{"compound": "C:H glass (26 at.% H, density 2.023 g/cm³)", "method": "r2SCAN+rVV10", "remark": "a learned potential made the glass; this method failed its lab check; its conductivities tend to be low", "Allen-Feldman thermal conductivity (100 K) [W/(m K)]": 0.379, "Allen-Feldman thermal conductivity (150 K) [W/(m K)]": 0.643, "Allen-Feldman thermal conductivity (200 K) [W/(m K)]": 0.891, "Allen-Feldman thermal conductivity (250 K) [W/(m K)]": 1.11, "Allen-Feldman thermal conductivity (400 K) [W/(m K)]": 1.58, "Allen-Feldman thermal conductivity (500 K) [W/(m K)]": 1.77}
{"compound": "Hf4W", "space_group": "No. 87", "method": "r2SCAN meta-GGA", "remark": "without LO-TO splitting", "highest zone-center phonon frequency [cm⁻¹]": 160}
{"compound": "Cu2GaInS4", "space_group": "No. 121", "system": "under 3 GPa", "method": "HSEsol", "calculated smallest direct gap [eV]": 1.510}
{"compound": "BaBiO6SbSr", "space_group": "No. 146", "method": "r2SCAN meta-GGA", "remark": "signs depend on the cell's orientation", "piezoelectric stress coefficient (e11) [C/m²]": -0.31, "piezoelectric stress coefficient (e14) [C/m²]": 0.89, "piezoelectric stress coefficient (e15) [C/m²]": -1.02, "piezoelectric stress coefficient (e22) [C/m²]": 0.57, "piezoelectric stress coefficient (e31) [C/m²]": -0.60, "piezoelectric stress coefficient (e33) [C/m²]": -0.94}
{"compound": "Ag2AsScSe4", "space_group": "No. 74", "method": "HSE06 hybrid DFT", "calculated smallest direct gap [eV]": 1.208}
{"compound": "PS4Sc4", "space_group": "No. 87", "system": "V_{Sc}⁰, 36-atom host supercell", "method": "r2SCAN+rVV10", "density of states within about 0.4 eV of the Fermi level [states/eV per atom]": 0.160}
{"compound": "chalcopyrite CuGaS2", "space_group": "I-42d", "method": "HSE06 hybrid DFT", "formation energy [eV per atom]": -0.74}
{"compound": "cubic HfO8W2", "method": "r2SCAN meta-GGA", "mean Bader basin volume (Hf) [Å³]": 10.0, "mean Bader basin volume (W) [Å³]": 11.4, "mean Bader basin volume (O) [Å³]": 17.9}
{"compound": "TlBiS2", "space_group": "R-3m", "system": "at 0.5 GPa", "method": "r2SCAN meta-GGA", "lowest optical phonon at the zone centre (negative if imaginary) [cm⁻¹]": 40.56}
{"compound": "BeO4S", "space_group": "No. 82", "system": "under 1.5 GPa", "method": "PBE0@PBE", "calculated band gap [eV]": 9.93}
{"compound": "CrF4Sr", "space_group": "No. 140", "method": "r2SCAN+U and HSE06", "static dielectric constant": 6.6}
{"compound": "Ti2IrAu2", "space_group": "Cmmm", "method": "r2SCAN meta-GGA", "field gradient Vzz (Ti) [×10²¹ V/m²]": 0.73, "field gradient's asymmetry (Ti)": 0.29, "quadrupole coupling size (Ti) [MHz]": 4.37, "highest NQR line (Ti) [MHz]": 0.928}
{"compound": "B2PSb", "space_group": "P-4m2", "method": "DFT (PBEsol)", "formation energy [eV per atom]": 0.09}
{"compound": "Ba3CrZr2O9", "space_group": "C2/m", "method": "r2SCAN+U and HSE06", "highest polar longitudinal frequency [cm-1]": 791}
{"compound": "Mg5In2Sn", "space_group": "I4/mmm", "method": "r2SCAN meta-GGA", "resistivity times mean free path along worst axis [×10⁻¹⁶ Ω m²]": 14.9}
{"compound": "Y3Au2Al9", "space_group": "Immm", "method": "r2SCAN meta-GGA", "formation energy [eV per atom]": -0.56}
{"compound": "AlSr2Te5Y", "space_group": "No. 36", "system": "V_{Al}, at the allowed chemical potentials that minimize its formation energy", "method": "r2SCAN+rVV10 with HSE06 band edges", "formation energy with Fermi level in mid gap [eV]": 1.07}
{"compound": "CaPt8Sc3", "space_group": "No. 160", "method": "r2SCAN meta-GGA", "mean interband ε2 from 800 to 2500 nm": 39}
{"compound": "AlCaPd3", "space_group": "No. 8", "method": "r2SCAN meta-GGA", "colour CIELAB (L*)": 78, "colour CIELAB (a*)": 1, "colour CIELAB (b*)": 4, "colour CIELAB (C*)": 4}
{"compound": "La2S3Y", "space_group": "No. 139", "method": "r2SCAN meta-GGA", "colour CIELAB (L*)": 72, "colour CIELAB (a*)": 17, "colour CIELAB (b*)": 36, "colour CIELAB (C*)": 39}
{"compound": "Ba2Ge12O27Sr", "space_group": "No. 5", "method": "r2SCAN meta-GGA", "electron mass (at 4° from c) [m_e]": 0.38, "electron mass (across that direction) [m_e]": 0.40}
{"compound": "Ba2O6SrW", "space_group": "No. 148", "system": "electron carriers", "method": "HSE06 + SOC", "Seebeck coefficient at 900 K (doping 1e+18 per cm³) [μV/K]": -728, "Seebeck coefficient at 900 K (doping 1e+19 per cm³) [μV/K]": -530, "Seebeck coefficient at 900 K (doping 1e+20 per cm³) [μV/K]": -333, "Seebeck coefficient at 900 K (doping 1e+21 per cm³) [μV/K]": -148}
{"compound": "CaMnO3", "space_group": "No. 148", "system": "at a temperature of 300 K", "method": "r2SCAN+U", "frequency below which heat is carried (50%) [cm-1]": 76, "frequency below which heat is carried (90%) [cm-1]": 232}
{"compound": "MnRhGeO6", "space_group": "P42nm", "method": "r2SCAN+U", "electrons per atom (filled shells, Ge 4p)": 0.9, "band centre from the valence band top (filled shells, Ge 4p) [eV]": -6.14, "electrons per atom (filled shells, O 2p)": 4.9, "band centre from the valence band top (filled shells, O 2p) [eV]": -4.16}
{"compound": "F7HfRb3", "space_group": "No. 8", "method": "r2SCAN meta-GGA", "volume [Å³ per atom]": 19.8}
{"compound": "Ca2Pd3As3", "space_group": "Immm", "method": "r2SCAN meta-GGA", "permittivity at 633 nm (ε1)": -0.26, "permittivity at 633 nm (ε2)": 13}
{"compound": "AlCo2Pr2", "space_group": "No. 15", "method": "r2SCAN meta-GGA", "remark": "4f levels left out", "calculated band gap [eV]": 0.00}
{"compound": "Ge2Hg3K2Se8", "space_group": "No. 41", "lab value": "volume 28.50 Å³/atom (diffraction)", "method": "r2SCAN+rVV10", "volume [Å³ per atom]": 28.6}
{"compound": "I10La6Ru", "space_group": "No. 2", "method": "r2SCAN+rVV10", "mean Bader basin volume (La) [Å³]": 24.8, "mean Bader basin volume (Ru) [Å³]": 37.1, "mean Bader basin volume (I) [Å³]": 51.3}
{"compound": "LaTaGe3", "space_group": "P63/mmc", "system": "(0001) surface, ending in Ta over LaGe3 and, on the other side, ending in LaGe3 over Ta", "method": "r2SCAN meta-GGA", "mean surface energy [J/m²]": 1.40, "mean tensile surface stress averaged over directions [N/m]": 0.6}
{"compound": "Ir7Sn6Ti4", "space_group": "No. 229", "method": "r2SCAN meta-GGA", "field gradient Vzz (Ti) [×10²¹ V/m²]": 9.83, "field gradient's asymmetry (Ti)": 0.00, "quadrupole coupling size (Ti) [MHz]": 58.7, "highest NQR line (Ti) [MHz]": 12.6, "field gradient Vzz (Sn) [×10²¹ V/m²]": -2.60, "field gradient's asymmetry (Sn)": 0.31}
{"compound": "C10H9N3OS", "space_group": "No. 2", "method": "r2SCAN+rVV10 shifted to the HSE06 gap", "refractive index at 589 nm (at 23° from b)": 1.55, "refractive index at 589 nm (at 54° from c)": 2.06, "refractive index at 589 nm (at 39° from c)": 2.19}